Simulation summary

[r2SCAN+U] Bi6CoO16S2 (space group C2): Cv(50 K) = 145 J/(mol K), Cv(100 K) = 258 J/(mol K), Cv(200 K) = 392 J/(mol K), Cv(298 K) = 470 J/(mol K), Cv(600 K) = 568 J/(mol K), Cv(1000 K) = 600 J/(mol K)
[PBEsol+DMFT] C2CuN2Se2 (space group C2/m), at 0.5 GPa: electronic specific heat coefficient = 7.119 mJ/(mol K²)
[r2SCAN meta-GGA] Bi2Pd5Sr (space group Immm): E_hull = 70 meV/atom, cohesive energy (E_coh) = 3.75 eV/atom, electronic density of states at the Fermi level N(EF) = 0.47 per eV per atom, γ_band = 8.80 mJ/(mol K²), ρ_calc = 10.06 g/cc, energy of formation including the spin-orbit interaction = -0.357 eV/atom
[PBEsol+DMFT] Mn4ZrTa (space group F-43m): electronic specific heat coefficient = 48.222 mJ/(mol K²)
[r2SCAN+U] FeInB2O6 (space group R-3): S_vib(50 K) = 5 J/(mol K), S_vib(100 K) = 27 J/(mol K), S_vib(200 K) = 86 J/(mol K), S_vib(298 K) = 141 J/(mol K), S_vib(600 K) = 271 J/(mol K), S_vib(1000 K) = 385 J/(mol K)
[r2SCAN meta-GGA] Cu2PdSr (space group Pmmn): E_hull = 52 meV/atom, cohesive energy (E_coh) = 3.67 eV/atom, electronic density of states at the Fermi level N(EF) = 0.33 per eV per atom, γ_band = 3.12 mJ/(mol K²), ρ_calc = 6.62 g/cc
[DFT (PBEsol)] NaNbS2 (space group P63/mmc): softest optical mode frequency at q = 0 (negative if unstable) = 52.88 cm-1, directionally averaged linear coefficient of thermal expansion (CTE) at 300 K = 11.20 10⁻⁶/K, CTE perpendicular to c at 300 K = 8.172 10⁻⁶/K, linear thermal expansion coefficient parallel to the c axis at 300 K = 17.27 10⁻⁶/K, Grüneisen parameter at 300 K = 1.331, Cp at 300 K = 88.84 J/(mol K)
[r2SCAN meta-GGA] CuPt3Ni12 (space group P4/mmm): E_hull = 20 meV/atom, cohesive energy (E_coh) = 4.85 eV/atom, electronic density of states at the Fermi level N(EF) = 1.10 per eV per atom, γ_band = 41.6 mJ/(mol K²), ρ_calc = 12.11 g/cc, energy of formation including the spin-orbit interaction = -0.052 eV/atom
[r2SCAN meta-GGA] Ga3ZnCu6 (space group P21/m): E_hull = 30 meV/atom, cohesive energy (E_coh) = 3.43 eV/atom, electronic density of states at the Fermi level N(EF) = 0.25 per eV per atom, γ_band = 6.0 mJ/(mol K²), ρ_calc = 8.63 g/cc
[r2SCAN meta-GGA] ZnCu2Mg6 (space group Immm): E_hull = 36 meV/atom, cohesive energy (E_coh) = 2.23 eV/atom, electronic density of states at the Fermi level N(EF) = 0.34 per eV per atom, γ_band = 7.11 mJ/(mol K²), ρ_calc = 3.36 g/cc
[r2SCAN meta-GGA] In5RhMg2 (space group Cmcm): E_hull = 47 meV/atom, cohesive energy (E_coh) = 2.83 eV/atom, electronic density of states at the Fermi level N(EF) = 0.35 per eV per atom, γ_band = 6.64 mJ/(mol K²), ρ_calc = 6.84 g/cc
[PBEsol+DMFT] NiOsSc2 (space group P4/mmm): electronic specific heat coefficient = 3.852 mJ/(mol K²)
[r2SCAN meta-GGA] MnTaB (space group Pmma): E_hull = 37 meV/atom, cohesive energy (E_coh) = 6.35 eV/atom, electronic density of states at the Fermi level N(EF) = 0.30 per eV per atom, γ_band = 2.13 mJ/(mol K²), ρ_calc = 12.44 g/cc, energy of formation including the spin-orbit interaction = -0.556 eV/atom
[r2SCAN meta-GGA] monoclinic NbNdO4: S_vib(50 K) = 8.4 J/(mol K), S_vib(100 K) = 31.8 J/(mol K), S_vib(200 K) = 82.2 J/(mol K), S_vib(298 K) = 123.6 J/(mol K), S_vib(600 K) = 213.6 J/(mol K), S_vib(1000 K) = 286.2 J/(mol K)
[r2SCAN+rVV10] BiRhSr3 (space group C2/m): E_hull = 110 meV/atom, cohesive energy (E_coh) = 3.41 eV/atom, electronic density of states at the Fermi level N(EF) = 0.26 per eV per atom, γ_band = 3.05 mJ/(mol K²), ρ_calc = 5.38 g/cc, energy of formation including the spin-orbit interaction = -0.565 eV/atom
[r2SCAN meta-GGA] NiPt (space group Pm): E_hull = 37 meV/atom, cohesive energy (E_coh) = 5.26 eV/atom, electronic density of states at the Fermi level N(EF) = 0.77 per eV per atom, γ_band = 3.60 mJ/(mol K²), ρ_calc = 15.84 g/cc, energy of formation including the spin-orbit interaction = -0.085 eV/atom [experiment: NiPt (P4/mmm): formation enthalpy = -19 kJ/mol (298 K, calorimetry); Pt0.5Ni0.5 (alloy, disordered fcc, Fm-3m): Sommerfeld coefficient = 12.81 mJ/(mol K²) (polycrystal, disordered, low-temperature specific heat)]
[r2SCAN meta-GGA] CaPtSb (space group Pnma): S_vib(50 K) = 16.8 J/(mol K), S_vib(100 K) = 47.1 J/(mol K), S_vib(200 K) = 91.2 J/(mol K), S_vib(298 K) = 119.4 J/(mol K), S_vib(600 K) = 170.7 J/(mol K), S_vib(1000 K) = 208.8 J/(mol K)
[r2SCAN meta-GGA] FeGa: volume change relative to the constituent elements = -14.25 %, formation enthalpy = -19.98 kJ/mol, energy with respect to the most stable combination of other phases = 2.14 kJ/mol, Young's modulus = 140.000 GPa, B = 130.0 GPa, modulus of rigidity = 53.0 GPa
[r2SCAN meta-GGA] Pt2Ni5Nb (space group Pbam): E_hull = 71 meV/atom, cohesive energy (E_coh) = 5.39 eV/atom, electronic density of states at the Fermi level N(EF) = 0.92 per eV per atom, γ_band = 17.36 mJ/(mol K²), ρ_calc = 12.79 g/cc, energy of formation including the spin-orbit interaction = -0.252 eV/atom
[r2SCAN+rVV10] Ba4As2I (space group R-3m): E_hull = 41 meV/atom, cohesive energy (E_coh) = 3.81 eV/atom, electronic density of states at the Fermi level N(EF) = 0.24 per eV per atom, γ_band = 3.92 mJ/(mol K²), ρ_calc = 4.24 g/cc, energy of formation including the spin-orbit interaction = -1.457 eV/atom
[r2SCAN meta-GGA] Sn4Rh3MgLa2 (space group P-4m2): E_hull = 63 meV/atom, cohesive energy (E_coh) = 4.63 eV/atom, electronic density of states at the Fermi level N(EF) = 0.63 per eV per atom, γ_band = 14.8 mJ/(mol K²), ρ_calc = 7.92 g/cc, energy of formation including the spin-orbit interaction = -0.737 eV/atom
[r2SCAN meta-GGA] EuCO3 (space group Pnma): Cv(50 K) = 21.5 J/(mol K), Cv(100 K) = 48.0 J/(mol K), Cv(200 K) = 70.0 J/(mol K), Cv(298 K) = 82.0 J/(mol K), Cv(600 K) = 104.5 J/(mol K), Cv(1000 K) = 115.5 J/(mol K)
[r2SCAN+rVV10] Sn4SbTe7 (space group P-3m1): E_hull = 5 meV/atom, cohesive energy (E_coh) = 3.07 eV/atom, electronic density of states at the Fermi level N(EF) = 0.45 per eV per atom, γ_band = 12.6 mJ/(mol K²), ρ_calc = 6.43 g/cc, energy of formation including the spin-orbit interaction = -0.212 eV/atom
[r2SCAN meta-GGA] PdNb4 (space group Fmmm): E_hull = 25 meV/atom, cohesive energy (E_coh) = 6.10 eV/atom, electronic density of states at the Fermi level N(EF) = 0.97 per eV per atom, γ_band = 11.50 mJ/(mol K²), ρ_calc = 9.19 g/cc
[r2SCAN+U] Mn2LaCaO6 (space group Pmn21): E_hull = 0.0 meV/atom, electronic density of states at the Fermi level N(EF) = 0.13 per eV per atom, γ_band = 3.1 mJ/(mol K²), ρ_calc = 5.68 g/cc [experiment: La0.5Ca0.5MnO3 (alloy, orthorhombic perovskite, Pnma): density = 5.69 g/cm³ (powder XRD Rietveld)]
[PBEsol+DMFT] Pt4Co (space group I4/mmm), under biaxial strain of -1.6% in the (001) plane: electronic specific heat coefficient = 58.80 mJ/(mol K²)
[PBEsol+DMFT] MoTa7 (space group I4/mmm), under biaxial strain of +0.5% in the (001) plane: electronic specific heat coefficient = 21.768 mJ/(mol K²)
[r2SCAN meta-GGA] SnMgTeO6 (space group P-31c): S_vib(50 K) = 8.1 J/(mol K), S_vib(100 K) = 31.5 J/(mol K), S_vib(200 K) = 91.8 J/(mol K), S_vib(298 K) = 148.5 J/(mol K), S_vib(600 K) = 279.0 J/(mol K), S_vib(1000 K) = 387.0 J/(mol K)
[PBEsol+DMFT] FeZrSb(11-20) surface (space group P63mc), 4.3 Å thin film: electronic specific heat coefficient = 34.41 mJ/(mol K²)
[r2SCAN meta-GGA] TlH2PO3 (space group Pna21): Cv(50 K) = 43.4 J/(mol K), Cv(100 K) = 63.0 J/(mol K), Cv(200 K) = 83.3 J/(mol K), Cv(298 K) = 99.4 J/(mol K), Cv(600 K) = 133.0 J/(mol K), Cv(1000 K) = 152.6 J/(mol K)
[r2SCAN meta-GGA] Na5Dy4Si4O16F (space group I-4): S_vib(50 K) = 39 J/(mol K), S_vib(100 K) = 156 J/(mol K), S_vib(200 K) = 402 J/(mol K), S_vib(298 K) = 603 J/(mol K), S_vib(600 K) = 1041 J/(mol K), S_vib(1000 K) = 1398 J/(mol K)
[r2SCAN meta-GGA] In6HfSc5 (space group Immm): E_hull = 11 meV/atom, cohesive energy (E_coh) = 3.90 eV/atom, electronic density of states at the Fermi level N(EF) = 0.52 per eV per atom, γ_band = 14.8 mJ/(mol K²), ρ_calc = 6.84 g/cc, energy of formation including the spin-orbit interaction = -0.500 eV/atom